First-principles data

## Ge2PbSi (space group #115), +1% uniaxial strain parallel to [110]
DFT (PBEsol) results
remark: doubtful
density of electronic states g(E) within roughly 0.2 eV on either side of the Fermi level: 0.098 states/eV per atom

## MgAl2S4 (space group I-42m)
PET-OMAD results
isochore slope dP/dT at 300 K computed with a machine-learned force field: 0.57 MPa/K

## AsBInN (space group #160)
DFT (PBEsol) results
softest optical mode frequency at q = 0 (negative if unstable): 52.20 cm^-1

## CuGaI4 (space group #82), temperature: 300, bands: hse06, carriers: holes, doping: 19
strained cells' levels (r2SCAN, without spin-orbit coupling) results
hole deformation potential: 1.0 eV

## iron diarsenide (space group #140)
r2SCAN meta-GGA results
density ρ: 7.16 g cm⁻³
energy above the convex hull of competing phases: 288 meV per atom
E_coh per atom: 3.31 eV atom⁻¹
electronic density of states at the Fermi level N(EF): 0.43 per eV per atom
experiment: FeAs2 (loellingite, Pnnm): density 7.477 g/cm³ (X-ray density)

## Ca2O6TaTi (space group #11)
r2SCAN+U results
largest local moment: 0.66 Bohr magnetons
Js: 0.00 T
energy by which FM order is favored over the best competing order: -6 meV per magnetic atom

## ReOs3Si3As (space group R3)
HSE06 hybrid DFT results
theoretical bandgap: 1.12 eV

## wurtzite boron phosphide (space group #186), +0.8% biaxial strain parallel to (11-20)
PBE+rVV10L results
hole eff. mass (directional harmonic avg.): 0.362 m_0
total energy per atom referenced to zero strain: 2.004 meV per atom
half-trace of the in-plane stress tensor (compression negative): 3.473 GPa

## Li2NiF6 (space group P42/mnm)
r2SCAN+U results
magnetic moment per atom: 0.00 μ_B/atom

## BeO4Rb2Ti (space group #8)
r2SCAN+rVV10 results
formation energy: -2.72 eV atom⁻¹

## MgSiN2 (space group P41212)
HSE06 hybrid DFT results
theoretical lowest direct bandgap: 4.94 eV
experiment: MgSiN2 (Pna21): smallest direct gap 6.35 eV (film, optical transmittance)

## FeInO4Zn (space group #156)
r2SCAN+U+rVV10 results
largest local moment: 3.80 Bohr magnetons
Js: 0.00 T
energy by which FM order is favored over the best competing order: -213 meV per magnetic atom